r2SCAN predicts that intermetallic CaPdIn<sub>4</sub> (Cmcm, No. 63) has a Pd 4d PDOS per atom integrated over occupied states of 9.3, an occupied Pd 4d band center relative to the Fermi level of -3.40 eV, an In 5s PDOS per atom integrated over occupied states of 1.2, an occupied In 5s band center relative to the Fermi level of -5.46 eV, an In 5p PDOS per atom integrated over occupied states of 2.2 and an occupied In 5p band center relative to the Fermi level of -2.96 eV.
r2SCAN predicts that SrMgO2 (Pnma) (at 600 K) has a lattice heat conductivity of 3.6 W m-1 K-1, a phonon thermal conductivity of the isotopically pure crystal of 3.6 W m-1 K-1, a lattice thermal conductivity κ<sub>L</sub> for 100 nm grains of 3.2 W m-1 K-1, a thermal diffusivity α (lattice only) of 1.3 mm²/s, a volumetric heat capacity at constant volume of 2.83 MJ/(m³ K) and a C<sub>v</sub>-weighted anharmonic phonon linewidth as % of frequency of 4.1.
r2SCAN gives intermetallic Ca<sub>2</sub>ZnNi<sub>2</sub> (Immm, No. 71) ((100) in-plane biaxial strain of +1.6%) a density of states N(E) averaged over approximately E<sub>F</sub> ± 0.2 eV of 0.503 states/eV per atom, a strain energy per atom of 2.611 meV per atom and a mean in-plane stress σ<sub>∥</sub> (positive = tensile) of 1.347 GPa.
HSE06 gives stannite Cu2CdGeSe4 (I-42m) a formation enthalpy of -0.47 eV per atom.
r2SCAN+rVV10 gives Hf<sub>0.39</sub>Zr<sub>0.27</sub>La<sub>0.26</sub>Al<sub>0.08</sub>O<sub>0.877</sub>N<sub>0.635</sub> glass (remark: a learned potential made the glass) a density ρ of 7.15 g/cm³.
r2SCAN+rVV10 predicts that Pd<sub>2</sub>B (110)/AlGaAs<sub>2</sub> (100) [zincblende (110)] (remark: this method failed a lab check: work of separation) has a work per unit area to separate the interface into two free surfaces of 1.60 J m⁻².
r2SCAN predicts that MgCuAu4Zn2 (R-3m) has a shear modulus of 24.4 GPa, a Young's modulus of elasticity of 68.9 GPa, a Poisson ratio (ν) of 0.41, a density ρ of 13.3 g/cm³, a bulk modulus (K) of 127 GPa and an elastic anisotropy (universal index) of 9.8.
an independent-particle absorption spectrum (r2SCAN, shifted to HSE06's gap) gives Na2Tl12TiNb6O24 (C2/m) a computed optical absorption edge minus bandgap of 0.32 eV, an optical anisotropy Δn (589 nm) of 0.079 and an index of refraction n for 589 nm light of 2.17.
r2SCAN predicts that cubic CoSe2 (Pa-3) has an interband contribution to ε<sub>2</sub> at 0.5 eV of 32, an interband contribution to ε<sub>2</sub> at 0.75 eV of 23, an interband contribution to ε<sub>2</sub> at 1 eV of 13, an interband contribution to ε<sub>2</sub> at 1.25 eV of 7.0, an interband contribution to ε<sub>2</sub> at 1.5 eV of 5.0 and an interband contribution to ε<sub>2</sub> at 2 eV of 13.
r2SCAN+rVV10 shifted to the HSE06 gap gives KH2SCl (Pmma) a refractive index along the a axis at 589 nm of 1.55, a real part of the refractive index for E ∥ b at 589 nm of 1.62 and a refractive index along the c axis at 589 nm of 1.65.
As measured, undoped Mg2SiO4 (forsterite, Pnma) has a band gap of 7.8 eV. PBEsol predicts that cadmium at the silicon position in wadsleyite (Mg<sub>2</sub>SiO<sub>4</sub>) (Imma, No. 74) (1 out of 8) has a computed largest gap near E<sub>F</sub> of 3.569 eV and a computed E<sub>LUMO</sub> − E<sub>HOMO</sub> of 0.302 eV.
r2SCAN predicts that a defect pair of a substitutional gold atom and a substitutional sulfur atom in Si has a (0/+1) donor level above the valence band of 0.35 eV and an acceptor ionization energy (-1/0) of 0.76 eV.
r2SCAN gives Pt2Al3Si (Pmma) an incompressibility of 153 GPa.
r2SCAN+rVV10 predicts that Ca(001) on ReB2(11−20) (rhenium diboride structure) has a reversible work per unit area to separate the interface into two free surfaces of 2.85 J m⁻², an effective work of adhesion min(W<sub>sep</sub>, 2γ_metal) of 1.10 J m⁻², a θ<sub>c</sub> of 0 deg and an interface spacing of 2.13 angstrom.
LDA predicts that Re<sub>3</sub>S<sub>3</sub>Se<sub>2</sub>Te (Cm, No. 8) has a density of states N(E) averaged over approximately E<sub>F</sub> ± 0.4 eV of 0.418 states/eV per atom.
r2SCAN gives Ga on Sn's site next to interstitial H in rutile SnO2 (P42/mnm) a pair binding energy (energy cost of separating the pair) for (Ga<sub>Sn</sub>–H<sub>i</sub>)<sup>0</sup> from Ga<sub>Sn</sub><sup>-1</sup> + H<sub>i</sub><sup>+1</sup> of 0.79 eV.
r2SCAN predicts that CaZrN<sub>2</sub> (calcium zirconium nitride) (R-3m, No. 166) (absolute temperature 300 K) has a cutoff frequency for 50% of the phonon heat transport of 128 cm^-1 and a cutoff frequency for 90% of the phonon heat transport of 305 cm^-1.
r2SCAN+U gives Fr<sub>4</sub>NpO<sub>5</sub> (francium neptunium oxide) (I4, No. 79) a minimum Np–O interatomic distance of 2.00 angstrom and a minimum Fr–O interatomic distance of 3.02 angstrom.
r2SCAN predicts that intermetallic CoNi<sub>3</sub>Ga<sub>4</sub> (I4/mmm, No. 139) has a formation enthalpy of -0.32 eV per atom.
r2SCAN+rVV10 gives Tl<sub>3</sub>YAc<sub>2</sub>S<sub>6</sub> (thallium yttrium actinium sulfide) (C2/m, No. 12) an electron m* at 9° relative to the a axis of 0.60 m_e, an electron effective mass along b of 0.89 m_e and a m<sub>e</sub>* at 9° from the ab-plane normal of 2.0 m_e.
r2SCAN+rVV10 shifted to the HSE06 gap predicts that Ce2SeS2 (Immm) has a threshold energy for direct absorption of 1 per micrometer of 3.05 eV, a computed optical absorption onset relative to E<sub>g</sub> of 0.20 eV, a threshold energy for direct absorption of 10 per micrometer of 5.02 eV, a linear absorption coefficient (direct transitions, 589 nm) of 0.00 per μm and an ideal solar cell efficiency for a 0.5 μm thick absorber with direct absorption only of 4.0 %.
In the lab, MgO (Fm-3m) at ambient pressure shows a volume of 9.35 Å³/atom (300 K, diffraction). r2SCAN gives h-MgO (at 8 GPa) a mean atomic volume of 10.4 Å³/atom.
strained cells' levels (r2SCAN, without spin-orbit coupling) predicts that α-GeS has an electron deformation potential of 5.0 eV.
r2SCAN gives Sc2IrGa3 (P63/mmc) an α<sub>s</sub> (opaque sample) of 47 %, a luminous transmittance of a 10 nm thick film of 21 %, an energy width ΔE of the hyperbolic window of 0.00 eV and a mean interband ε″ (800–2500 nm) of 30.
r2SCAN gives intermetallic Fe<sub>3</sub>Ni<sub>3</sub>Pd<sub>2</sub> (Pmmm, No. 47) an average Bader volume of Fe of 10.8 Å³, an average Bader volume of Ni of 11.6 Å³ and an average Bader volume of Pd of 15.7 Å³.
r2SCAN+rVV10 predicts that KGdSeS (R3m, No. 160) has an E(VB) − E(VB−1) in the spin channel of the valence-band maximum of 0.00 eV.
r2SCAN gives TiRuRhGa (F-43m) an elastic stiffness constant C<sub>11</sub> of 391 GPa, an elastic stiffness constant C<sub>12</sub> of 150 GPa and an elastic stiffness constant C<sub>44</sub> of 123 GPa.
r2SCAN+D3(BJ) predicts that Ti<sub>4</sub>ZrS<sub>5</sub>Se<sub>5</sub> (P3m1, No. 156) has a formation enthalpy of -1.48 eV per atom.
r2SCAN+rVV10 predicts that the WSi<sub>2</sub> (110)–1L MoS<sub>2</sub> interface (remark: the sheet didn't stay whole) has a work of adhesion W<sub>adh</sub> for rigid separation of 1.03 J m⁻², an interface distance d of 2.53 angstrom and a WF of the contact of 4.26 eV.
When NbPS (Immm) is measured, the density is 5.29 g/cm³ (powder). r2SCAN gives NbPS (Immm) a density ρ of 5.28 g/cm³, an energy relative to the most stable decomposition products of 42 meV per atom, a cohesive energy of 5.22 eV per atom and an electronic DOS g(E<sub>F</sub>) of 0.46 per eV per atom.
a dielectric-dependent hybrid + spin-orbit coupling gives the junction between Ca<sub>0.5</sub>Pb<sub>0.5</sub>Hf<sub>0.25</sub>Ti<sub>0.75</sub>O<sub>3</sub> and BiGa<sub>0.75</sub>Sc<sub>0.25</sub>O<sub>3</sub> on a (001) BaTiO<sub>3</sub> substrate (remark: this method failed a lab check: barrier for electrons) a conduction band offset E<sub>c</sub>(BiGa<sub>0.75</sub>Sc<sub>0.25</sub>O<sub>3</sub>) − E<sub>c</sub>(Ca<sub>0.5</sub>Pb<sub>0.5</sub>Hf<sub>0.25</sub>Ti<sub>0.75</sub>O<sub>3</sub>) of 0.397 eV.
rVV10 gives Ti<sub>4</sub>AlSiC<sub>2</sub> (P-6m2, No. 187) a mean atomic volume of 13.6 Å³/atom.